{"compound": "Rb2CdSiTe4", "space_group": "I-42m", "method": "DFT (r2SCAN)", "incompressibility [GPa]": 18}
{"compound": "ZrSSe/PtSe2 bilayer", "method": "r2SCAN+rVV10 with HSE06 band edges", "remark": "this method failed a lab check: barrier for holes", "hole barrier from the bottom layer into the top layer [eV]": 0.416}
{"compound": "scheelite-type BaWO4", "space_group": "I41/a", "system": "at 300 K", "method": "DFT (r2SCAN)", "phonon thermal conductivity in the a direction inside one 100 nm grain [W/(m·K)]": 2.0, "b-axis κph within one 100 nm crystallite [W/(m·K)]": 2.0, "intragranular κ_lat along the c axis (grain size 100 nm) [W/(m·K)]": 1.7}
{"compound": "Sr2CaAu", "space_group": "Cmcm", "method": "WC", "DOS within ~0.4 eV of EF [states/eV per atom]": 0.957}
{"compound": "Pd6Ge2S", "space_group": "P-62m", "method": "DFT (r2SCAN)", "CIE L*": 80, "CIELAB a*": 3, "CIE b*": 4, "C*ab": 5}
{"compound": "In2SnBr2Cl2", "space_group": "C2/m", "method": "r2SCAN+rVV10", "hull distance [meV/atom]": 76, "E_coh [eV atom⁻¹]": 2.94, "theoretical density [g cm⁻³]": 4.34, "E_form (SOC) [eV atom⁻¹]": -0.876}
{"compound": "HgTlCl", "space_group": "P4/nmm", "system": "(100) surface plane, 10.9 Å thick film", "method": "WC", "calculated band gap Eg [eV]": 0.95}
{"compound": "Ag4ZnF6", "space_group": "P4/mnc", "method": "DFT (r2SCAN)", "Vzz at the Ag nucleus [×10²¹ V/m²]": -4.18, "EFG asymmetry parameter η at the Ag site": 0.54, "Vzz at the Zn nucleus [×10²¹ V/m²]": -3.37, "EFG asymmetry parameter η at the Zn site": 0.00, "magnitude of CQ(Zn) [MHz]": 9.95, "highest-frequency Zn NQR line [MHz]": 2.99}
{"compound": "C4H14F5InN2", "space_group": "Ibam", "method": "r2SCAN+rVV10", "hole mass along the a-axis [mₑ]": 5.4, "c-axis hole effective mass [mₑ]": 16, "effective hole mass parallel to b [mₑ]": 17}
{"compound": "NaYVO4", "space_group": "P-421m", "method": "r2SCAN+U", "formation energy from the elements [eV atom⁻¹]": -2.96}
{"compound": "Cs2B12I12", "space_group": "R-3", "method": "r2SCAN+rVV10", "energy spacing of the two uppermost valence bands [eV]": 0.01}
{"compound": "Co4MnS8", "space_group": "C2/m", "method": "DFT (r2SCAN)", "rms vibrational amplitude of cobalt along a single axis at T = 298 K [Å]": 0.080, "rms vibrational amplitude of manganese along a single axis at T = 298 K [Å]": 0.083, "rms vibrational amplitude of sulfur along a single axis at T = 298 K [Å]": 0.085}
{"compound": "Sr2PtO3", "space_group": "Immm", "system": "mobile electrons", "method": "HSE06 + SOC", "maximum PF/τ at 300 K [×10¹⁰ W/(m K² s)]": 36, "maximum PF/τ at 600 K [×10¹⁰ W/(m K² s)]": 67, "maximum PF/τ at 900 K [×10¹⁰ W/(m K² s)]": 97}
{"compound": "CdO", "space_group": "P42/mnm", "method": "DFT (r2SCAN)", "shear modulus μ [GPa]": 12.0, "Young's modulus [GPa]": 34.6, "Poisson's coefficient ν": 0.44, "theoretical density [g cm⁻³]": 6.28, "hydrostatic bulk modulus [GPa]": 79.7, "universal anisotropy": 3.7, "experiment": "CdO (Fm-3m): bulk modulus 150 GPa (powder, high-pressure X-ray diffraction); CdO (rock-salt, Fm-3m): density 8.15 g/cm³"}
{"compound": "IrBr3", "space_group": "C2/m", "method": "r2SCAN+rVV10", "heat capacity per unit mass at constant volume and 298 K [J/g·K]": 0.220}
{"compound": "K2MgNpO6", "space_group": "Fm-3m", "method": "DFT (r2SCAN)", "CIE L*": 51, "CIELAB a*": -2, "CIE b*": -10, "C*ab": 10}
{"compound": "Pd4S", "space_group": "P-421c", "method": "DFT (r2SCAN)", "temperature coefficient of resistivity at 300 K [% per K]": 0.36, "ρ(77 K) [μΩ cm]": 10, "lowest 8 nm nanowire resistivity among the three axes at 300 K [μΩ cm]": 64, "current-weighted average electron MFP ⟨ℓ⟩ at 300 K [nm]": 3.8, "Drude relaxation time at 300 K [fs]": 12, "electronic thermal conductivity from the Wiedemann–Franz law at 300 K [W/(m·K)]": 13}
{"compound": "CsGeTaS5", "space_group": "P-1", "method": "r2SCAN+rVV10", "energy spacing of the two uppermost valence bands [eV]": 0.03}
{"compound": "GeSb", "space_group": "R-3m", "method": "r2SCAN+rVV10", "average volume per atom [Å3/atom]": 29.2}
{"compound": "CaSeO4", "space_group": "I41/amd", "method": "r2SCAN shifted to the HSE06 gap", "refractive index in the long-wavelength limit": 1.71, "electronic dielectric constant": 2.92, "index of refraction n for 589 nm light": 1.73, "Δn (long-wavelength limit)": 0.079, "refractive-index anisotropy at 589 nm": 0.083, "V-number": 58}
{"compound": "SrNi2Rh", "space_group": "Pmmn", "method": "DFT (r2SCAN)", "average volume per atom [Å3/atom]": 19.6}
{"compound": "FrNb(PO4)2", "space_group": "C2/m", "method": "DFT (r2SCAN)", "hull distance [meV/atom]": 0.0, "theoretical density [g cm⁻³]": 4.02, "E_form (SOC) [eV atom⁻¹]": -2.603}
{"compound": "VO2(B)", "method": "DFT (r2SCAN)", "average volume per atom [Å3/atom]": 11.3, "experiment": "volume 11.42 Å³/atom (diffraction)"}
{"compound": "CsSc5S8", "space_group": "C2/m", "system": "at 300 K", "method": "DFT (r2SCAN)", "50% thermal conductivity accumulation frequency [cm-1]": 79, "90% thermal conductivity accumulation frequency [cm-1]": 199}
{"compound": "C12H14CdCl4N2", "space_group": "P21/c", "method": "r2SCAN+rVV10 shifted to the HSE06 gap", "refractive index in the long-wavelength limit": 1.80, "electronic dielectric constant": 3.26, "index of refraction n for 589 nm light": 1.86, "Δn (long-wavelength limit)": 0.221, "refractive-index anisotropy at 589 nm": 0.273, "V-number": 20}
{"compound": "NaLu2AgO4", "space_group": "P-3m1", "method": "r2SCAN+rVV10", "theoretical density [g cm⁻³]": 7.95, "energy above the lowest-energy combination of other phases [meV/atom]": 13, "E_coh [eV atom⁻¹]": 5.88}
{"compound": "Ca2RhH5", "space_group": "I4mm", "method": "DFT (r2SCAN)", "dNN(Rh–H) [Å]": 1.66, "dNN(Ca–H) [Å]": 2.52}
{"compound": "BaSrIn2Sn2H2", "space_group": "Pc", "system": "periodic 2/2 multilayer", "method": "SevenNet-l3i5 (machine-learned potential)", "incompressibility [GPa]": 32}
{"compound": "Rb3SnBr7", "space_group": "Cm", "method": "r2SCAN+rVV10", "dNN(Sn–Br) [Å]": 2.60, "dNN(Rb–Br) [Å]": 3.35}
{"compound": "Ni2MnGeO6", "space_group": "R3", "system": "calculated at 600 K", "method": "r2SCAN+U", "wavenumber below which modes carry 50% of the heat in a polycrystal with 100 nm grains [cm-1]": 117, "wavenumber below which modes carry 90% of the heat in a polycrystal with 100 nm grains [cm-1]": 258}
{"compound": "CaHf5N6", "space_group": "C2/m", "method": "DFT (r2SCAN)", "Im ε_inter at ħω = 3 eV": 0.82, "Im ε_inter at ħω = 5 eV": 3.7}
{"compound": "AgZnGaTe3", "space_group": "Cm", "system": "Ho dopant on an Ag site", "method": "r2SCAN+rVV10 with HSE06 band edges", "remark": "further charges may be stable", "zero-phonon line for hole capture in charge state 0 [eV]": 0.60, "dFC (hole capture, initial charge state 0) [eV]": 0.59, "average phonon energy for hole capture in charge state 0 [meV]": 9, "lower-bound Huang-Rhys factor for capture of a hole by the defect with charge 0": 64.9, "classical NMP hole-capture barrier (initial charge state 0) [eV]": 0.00}